Computed values

At the DFT (r2SCAN) level, PtZn8Ga2 in C2/m shows a principal EFG component V_zz at the Ga site of -1.32 ×10²¹ V/m², a Ga quadrupolar asymmetry parameter η_Q of 0.27, a modulus of the gallium nuclear quadrupole coupling e²Qq/h of 5.45 MHz and a highest NQR transition frequency for Ga of 2.76 MHz.

At the DFT (r2SCAN) level, the (100) surface of SrMgB2O5 in P21/c (ending in O over O and MgB) shows an E − E_VBM of occupied surface states of 0.15 eV, an energy of the lowest unoccupied surface state below the CBM of 0.47 eV and an isotropic surface stress f (tensile positive) of 1.3 N/m.

According to r2SCAN+U, Fe1 O6 Sc2 Ti1 in P1 has an elastic constant C44 of 60.1 GPa, an elastic constant C55 of 75.0 GPa, an elastic constant C66 of 79.0 GPa, an elastic constant C14 of 3.1 GPa, an elastic constant C15 of 0.3 GPa and an elastic constant C16 of 5.9 GPa.

According to DFT (r2SCAN), In1 Ir1 O4 in P2/c has a principal EFG component V_zz at the In site of -6.62 ×10²¹ V/m², an In quadrupolar asymmetry parameter η_Q of 0.60, a modulus of the indium nuclear quadrupole coupling e²Qq/h of 124 MHz and a highest NQR transition frequency for In of 20.0 MHz.

At the r2SCAN+rVV10 level, CH3NH3SnBr3 in Pm shows a NN N–H separation of 1.03 angstrom, a NN H–C separation of 1.09 angstrom, a NN H–Br separation of 2.59 angstrom and a NN Sn–Br separation of 2.76 angstrom.

According to hybrid DFT (HSE06), Ba2 F6 Mn1 in P-3m1 has a calculated minimum vertical gap between the valence and conduction bands of 5.93 eV.

Experimentally, C10H6F6N2O2 (P-1) has a volume of 10.64 Å³/atom (294 K, diffraction). At the rVV10 level, C10H6F6N2O2 in P-1 shows a mean atomic volume of 9.9 Å3/atom.

According to DFT (r2SCAN), YScPdAg in P4mm has a reflectivity (450 nm) of 29 %, a reflectivity (550 nm) of 45 %, a reflectivity (633 nm) of 54 % and a reflectivity (650 nm) of 54 %.

According to r2SCAN+U+rVV10, Cl12 Mn5 V1 in C2/m has an energy above hull (E_hull) of 0.0 meV/atom and a mass density of 3.06 g cm⁻³.

According to r2SCAN+rVV10, C18H10Cl2O2S2 in P-1 has an E_f of -0.10 eV atom⁻¹.

At the DFT (r2SCAN) level, Al2 Au8 Si1 in Immm shows an ε′(633 nm) of -11 and an imaginary part of the relative permittivity at 633 nm of 19.

According to DFT (r2SCAN), rammelsbergite (NiAs2) in Pnnm (remark: metallic, and in good metals electrons carry most of the heat) has an electronic heat conductivity λ_e at room temperature by the Wiedemann–Franz–Lorenz law of 46 W/mK, a ratio of bulk modulus to shear modulus of 1.85, a v_l of 5.50 km s⁻¹, a shear wave velocity of 3.08 km s⁻¹, a mean sound speed of 3.43 km s⁻¹, a Debye temperature (Θ_D) of 403 K and a κ_min of 1.0 W/mK.

At the hybrid DFT (HSE06) level, a (10-10)-oriented surface of Os2 U1 in P6_3/mmc (t_film = 4.7 Å) shows a work function of 3.73 eV.

At the r2SCAN+U level, clinopyroxene LiGe2VO6 shows an E_f of -2.16 eV atom⁻¹.

At the DFT (r2SCAN) level, a (11-20)-oriented surface of Co1 La2 O6 Rh1 in R-3 (t_film = 5.6 Å) shows a CBM depth below vacuum of 4.59 eV.

According to r2SCAN+rVV10, AlP (110) [F-43m] on top of TlI (001) [Cmcm] has a work of separation per unit area of 0.62 J m⁻², a minimum atom–atom distance between film and substrate of 2.66 angstrom and an interface dipole Δ of 0.94 eV.